FeRhAu [Cmcm]
functional: DFT-r2SCAN
ΔE_hull: 107 meV atom⁻¹
cohesive energy per atom: 4.56 eV/atom
Fermi-level density of states: 0.46 per eV per atom
band value of the electronic specific heat coefficient: 3.24 mJ/(mol K²)
mass density: 13.34 g/cm³
energy of formation including the spin-orbit interaction: -0.064 eV/atom

Co2NiAl [P4/mmm, #123], -1% uniaxial strain parallel to [110]
functional: PBEsol+DMFT
γ_el: 56.32 mJ/(mol K²)

La2YSi2 [P4/mbm, #127]
functional: DFT-r2SCAN
ΔE_hull: 0.0 meV atom⁻¹
cohesive energy per atom: 5.02 eV/atom
Fermi-level density of states: 0.62 per eV per atom
band value of the electronic specific heat coefficient: 7.25 mJ/(mol K²)
mass density: 5.19 g/cm³

Mo2IrPt5 [Amm2, #38]
functional: PBEsol+DMFT
γ_el: 16.120 mJ/(mol K²)

YFe2Co9 [P4/mbm, #127]
functional: DFT-r2SCAN
ΔE_hull: 56 meV atom⁻¹
cohesive energy per atom: 4.73 eV/atom
Fermi-level density of states: 0.90 per eV per atom
band value of the electronic specific heat coefficient: 25.6 mJ/(mol K²)
mass density: 8.12 g/cm³

YMn2GeN [Cmcm, #63]
functional: DFT-r2SCAN
ΔE_hull: 37 meV atom⁻¹
cohesive energy per atom: 4.71 eV/atom
Fermi-level density of states: 0.39 per eV per atom
band value of the electronic specific heat coefficient: 4.55 mJ/(mol K²)
mass density: 6.31 g/cm³

molybdenum hemicarbide (Mo2C) [Pbcn, #60]
functional: PBEsol+DMFT
γ_el: 4.149 mJ/(mol K²)
measured: Sommerfeld coefficient 6.81 mJ/(mol K²) (α-Mo2C, orthorhombic, carbon ordered)

TaRh2Al [Fm-3m, #225]
functional: PBEsol+DMFT
γ_el: 10.460 mJ/(mol K²)

SrCuAu [P-6m2, #187]
functional: DFT-r2SCAN
ΔE_hull: 63 meV atom⁻¹
cohesive energy per atom: 3.52 eV/atom
Fermi-level density of states: 0.34 per eV per atom
band value of the electronic specific heat coefficient: 2.40 mJ/(mol K²)
mass density: 8.11 g/cm³
energy of formation including the spin-orbit interaction: -0.488 eV/atom

magnesium metasilicate post-perovskite (MgSiO3) [Cmcm, #63]
functional: PET-OMAD-S (machine-learned potential)
minimum optical phonon frequency ω_min at the Γ point (imaginary modes negative): 206.8 cm-1
average linear thermal expansion coefficient at 300 K: 8.511 ×10⁻⁶ K⁻¹
Gruneisen gamma at 300 K: 1.605
constant-pressure heat capacity (Cp) at 300 K: 83.00 J/(mol K)
S(298.15 K): 58.10 J/(mol K)
measured: MgSiO3 (Pbca): Grüneisen parameter 1.05 (single crystal, 295 K); MgSiO3 (orthorhombic enstatite, Pbca): heat capacity 82.1 J/(mol K) (300 K); MgSiO3 (phase not stated): linear thermal expansion coefficient 7.8 10⁻⁶/K (ceramic), standard entropy 67.7 J/(mol K)

Y6Zn5Si [Cmmm]
functional: DFT-r2SCAN
ΔE_hull: 42 meV atom⁻¹
cohesive energy per atom: 3.51 eV/atom
Fermi-level density of states: 0.80 per eV per atom
band value of the electronic specific heat coefficient: 22.6 mJ/(mol K²)
mass density: 5.49 g/cm³

YAgSeS [P2_1, #4]
functional: DFT-r2SCAN
phonon contribution to the entropy (T = 50 K): 24.4 J/(mol K)
phonon contribution to the entropy (T = 100 K): 62.4 J/(mol K)
phonon contribution to the entropy (T = 200 K): 118.8 J/(mol K)
phonon contribution to the entropy (T = 298 K): 156.0 J/(mol K)
phonon contribution to the entropy (T = 600 K): 224.0 J/(mol K)
phonon contribution to the entropy (T = 1000 K): 274.4 J/(mol K)

gamma-calcium orthosilicate (Ca2SiO4) [Pnma, #62]
functional: DFT-r2SCAN
phonon contribution to the entropy (T = 50 K): 4.9 J/(mol K)
phonon contribution to the entropy (T = 100 K): 23.8 J/(mol K)
phonon contribution to the entropy (T = 200 K): 74.2 J/(mol K)
phonon contribution to the entropy (T = 298 K): 119.0 J/(mol K)
phonon contribution to the entropy (T = 600 K): 219.1 J/(mol K)
phonon contribution to the entropy (T = 1000 K): 302.4 J/(mol K)
measured: standard entropy 28.8 cal/(mol K) (olivine, 298 K)

Cr2Co3Ir3 [Amm2, #38]
functional: DFT-r2SCAN
ΔE_hull: 89 meV atom⁻¹
cohesive energy per atom: 5.38 eV/atom
Fermi-level density of states: 0.83 per eV per atom
band value of the electronic specific heat coefficient: 15.60 mJ/(mol K²)
mass density: 13.93 g/cm³
energy of formation including the spin-orbit interaction: -0.070 eV/atom

Pb2P3O10 [Cm, #8]
functional: DFT-r2SCAN
ΔE_hull: 64 meV atom⁻¹
cohesive energy per atom: 4.98 eV/atom
Fermi-level density of states: 0.32 per eV per atom
band value of the electronic specific heat coefficient: 11.4 mJ/(mol K²)
mass density: 5.55 g/cm³
energy of formation including the spin-orbit interaction: -1.987 eV/atom

CaAg2Ga [R-3m, #166]
functional: DFT-r2SCAN
ΔE_hull: 102 meV atom⁻¹
cohesive energy per atom: 2.91 eV/atom
Fermi-level density of states: 0.37 per eV per atom
band value of the electronic specific heat coefficient: 3.48 mJ/(mol K²)
mass density: 6.20 g/cm³